With r²SCAN+rVV10 with HSE06 band edges, we obtain for W0.5Mo0.5Te2/PtSTe bilayer (remark: this method failed a lab check: barrier for holes) an Ev(bottom layer) - Ev(top layer) of 0.001 eV. With r²SCAN+U shifted to the HSE06 gap, we obtain for Fe2GaO2(BO3) (Pbam, No. 55) a refractive index n along [100] at λ = 589 nm of 1.99, a refractive index n along [010] at λ = 589 nm of 1.96 and a nc(589 nm) of 1.93. With r²SCAN, we obtain for CrIr2 (Pnma, No. 62) a DOS at the Fermi level of 0.42 per eV per atom. With HSE, we obtain for a substitutional Si impurity at the Al site in Al42.86O42.86N14.29 glass (site-averaged) (remark: this method missed its lab check in oxides; a learned potential made the glass) an E_vert(0→+1) referenced to the valence band maximum of 2.04 eV, an EC − Et, vertical transition 0 → +1 of 2.46 eV, an E_vert(-1→0) referenced to the valence band maximum of 1.19 eV and an EC − Et, vertical transition -1 → 0 of 3.38 eV. Calculations on Sr5InAl2 (I4/mcm, No. 140) with r²SCAN yield an ωp of 1.71 eV, an rms Fermi velocity ⟨v_F²⟩^(1/2) of 2.65 ×10⁵ m/s, a product of resistivity and mean free path of 47.9 ×10⁻¹⁶ Ω m², a lowest Drude plasma frequency of 1.56 eV, a largest principal plasma frequency of 1.78 eV and a resistivity scaling figure of merit ρλ for the best axis of 45.6 ×10⁻¹⁶ Ω m². With GGA-PBEsol, we obtain for MnPd6Sb (P4/mmm, No. 123) an intrinsic resistivity at 300 K of 29 μΩ cm. Calculations on ZnSb2O6 (C2/m) (at 10 GPa) with r²SCAN yield a volume of 11 Å³/atom. In the lab, ZnSb2O6 (P42/mnm) at ambient pressure shows a volume of 11.19 Å³/atom (diffraction). With r²SCAN, we obtain for Sc2Cr3Si4 (P21/c) a scandium electric field gradient (Vzz) of 1.23 ×10²¹ V/m², a ηQ(Sc) of 0.71, a magnitude of the Sc quadrupole coupling constant of 6.55 MHz and a position of the highest-frequency peak in the scandium NQR spectrum of 1.33 MHz.